iron antimonate (space group I-4m2, no. 119)
functional: r²SCAN+U
volume: 12.4 Å³/atom

Ga27As26N (space group P1, no. 1)
functional: r²SCAN shifted to the HSE06 gap
refractive index at long wavelengths: 3.29
electronic permittivity: 10.8
refractive index at 589 nm: 3.71
birefringence at long wavelengths: 0.005
birefringence at 589 nm: 0.106
onset of direct absorption at 1 per μm: 1.14 eV

monoclinic germanium arsenide
functional: HSE06+SOC
undoped Seebeck coefficient (600 K): -171 μV/K
undoped Seebeck coefficient (900 K): -107 μV/K

rock-salt barium selenide (space group Fm-3m, no. 225), point defect O(Se)
functional: DFT-HSE06
transition level above valence band (+2/0): 0.36 eV
transition level below conduction band (+2/0): 2.45 eV

Sn2O(SO4) (space group P-421c), Mn on Sn's site, site 8e at 0.01 0.16 0.13, in the growth that favours it most
functional: r²SCAN with HSE06 band edges
remark: further charges may be stable
formation energy with Fermi level at valence band top (charge -1): 4.65 eV
formation energy with Fermi level at valence band top (charge -2): 8.47 eV
formation energy with Fermi level at valence band top (charge -3): 11.70 eV

Np3CdRb2O12 (space group C2/c, no. 15)
functional: DFT-r2SCAN
electron density of states mass: 26 m_e
effective density of conduction states at 300 K: 3.3e+21 per cm³
distance to the next conduction band of its spin: 0.00 eV
distance to the conduction bottom of the other spin: 0.01 eV
hole density of states mass: 23 m_e
effective density of valence states at 300 K: 2.7e+21 per cm³

Ga2TeS4 (space group I4/m, no. 87), point defect Br(S)
functional: r²SCAN+rVV10 with HSE06 band edges
remark: further charges may be stable
zero phonon line (hole capture at charge 0): 1.54 eV
relaxation energy (hole capture at charge 0): 0.88 eV
mean phonon energy (hole capture at charge 0): 23 meV
lower bound on the Huang Rhys factor (hole capture at charge 0): 38.1
classical barrier to nonradiative capture (hole capture at charge 0): 0.12 eV
emission peak if radiative (hole capture at charge 0): 0.66 eV

Eu3P2S8 (space group R-3c)
functional: r²SCAN+U
mean spins with what they induce (Eu): 6.98 μB

CuPt-ordered InGaP2 (space group R3m)
functional: DFT-r2SCAN
shear modulus: 43 GPa
Young's modulus: 108 GPa

NiSi/Si(111)
functional: r²SCAN with HSE06 band edges
electron barrier: 0.597 eV
hole barrier: 0.522 eV
experiment: NiSi on Si: Schottky barrier for electrons 0.67 eV (n-type, low doping), Schottky barrier for holes 0.45 eV (p-type)

BaGa4Se7 (space group Pc), on the r2SCAN+rVV10 structure
functional: B3LYP
calculated band gap: 2.89 eV
experiment: band gap 2.91 eV (80 K)

TiGeSi (space group Fdd2, no. 43)
functional: DFT-r2SCAN
reflectance (450 nm): 49 %
reflectance (550 nm): 50 %
reflectance (633 nm): 51 %
reflectance (650 nm): 51 %

C7H7BrN2O (space group P21)
functional: r²SCAN+rVV10
elastic constant (C46): -2.1 GPa

CePbRb2S4 (space group P2/m, no. 10)
functional: DFT-HSE06
calculated least direct gap: 1.45 eV
calculated band gap with spin-orbit coupling: 1.29 eV
calculated least direct gap with spin-orbit coupling: 1.34 eV

Ca2MgSb2 (space group Cmc21)
functional: r²SCAN+rVV10
gap slope with pressure: -246 meV/GPa
calculated gap slope with log volume: 7.59 eV
calculated least direct gap slope with log volume: 6.19 eV
hydrostatic bulk modulus: 30.9 GPa

Cu3Ni12Mo (space group P4/mmm, no. 123)
functional: DFT-r2SCAN
field gradient Vzz (Mo): 1.03 ×10²¹ V/m²
field gradient's asymmetry (Mo): 0.00
quadrupole coupling size (Mo): 0.545 MHz
highest NQR line (Mo): 0.164 MHz

Nb5TiC5 (space group C2/m, no. 12)
functional: DFT-r2SCAN
shear modulus: 171 GPa
Young's modulus: 422 GPa

La2Zr2O7(110) on a GaP(110) substrate
functional: r²SCAN+rVV10
work of separation: 0.893 J/m²
shortest distance across: 1.92 Å
interface dipole: -1.74 eV

HfP2S6 (space group Fdd2, no. 43)
functional: r²SCAN+rVV10 and r²SCAN
electron Frohlich coupling: 2.01
electron polaron binding: 72 meV
hole Frohlich coupling: 2.10
hole polaron binding: 75 meV
mean longitudinal polar phonon: 35 meV

AuRbCsAs (space group Ama2, no. 40)
functional: DFT-r2SCAN
formation energy: -0.61 eV/atom

Cu3Au(111)–GeS monolayer interface
functional: r²SCAN+rVV10
unrelaxed work of separation: 1.004 J/m²
spacing: 2.357 Å
work function of the contact: 4.955 eV
change of vacuum level on adding the sheet: -0.593 eV

Cr2Cs3O8H (space group C2/m, no. 12)
functional: DFT-r2SCAN
nearest neighbours (O–H): 1.21 Å
nearest neighbours (Cr–O): 1.62 Å
nearest neighbours (Cs–O): 3.09 Å

Ba3Ag2Ge3 (space group Cmcm)
functional: DFT-r2SCAN
magnetic moment: 0.07 μB/atom

CdSr2TeO6 (space group P21/c, no. 14)
functional: DFT-r2SCAN
mean Bader basin volume (Sr): 16.4 Å³
mean Bader basin volume (Cd): 13.6 Å³
mean Bader basin volume (Te): 8.4 Å³
mean Bader basin volume (O): 13.8 Å³

PdLa2Ge3 (space group Imm2, no. 44)
functional: DFT-r2SCAN
resistivity times mean free path along worst axis: 29.1 ×10⁻¹⁶ Ω m²

indium(III) telluride (space group Imm2, no. 44)
functional: HSE06+D3
lattice constant a: 4.310 Å
lattice constant b: 12.971 Å
lattice constant c: 6.070 Å

PbCd(CO3)2 (space group R-3)
functional: DFT-r2SCAN
energy above hull: 17 meV/atom
cohesive energy: 5.10 eV/atom
density: 5.59 g/cm³
formation energy with spin-orbit coupling: -1.447 eV/atom

CHF2KO4S2 (space group P21/c, no. 14)
functional: r²SCAN+rVV10
bulk over shear modulus: 2.05
longitudinal sound speed: 3.89 km/s
transverse sound speed: 2.11 km/s
mean sound speed: 2.36 km/s
Debye temperature: 295 K
minimum lattice thermal conductivity: 0.80 W/(m K)

NaPuMoO8Se (space group I-4, no. 82)
functional: DFT-r2SCAN
electron effective mass: 2.30 m_e

Cr2LaP2 (space group I4/mmm, no. 139)
functional: DFT-r2SCAN
magnetic moment: 0.00 μB/atom

BaNiCr2O8 (space group R-3)
functional: r²SCAN+U
mean spins with what they induce (Ni): 2 μB

Al4Mo3 (space group I4/mmm, no. 139), on the lattice of Fe3Al4
functional: DFT-PBEsol
bulk modulus: 340 GPa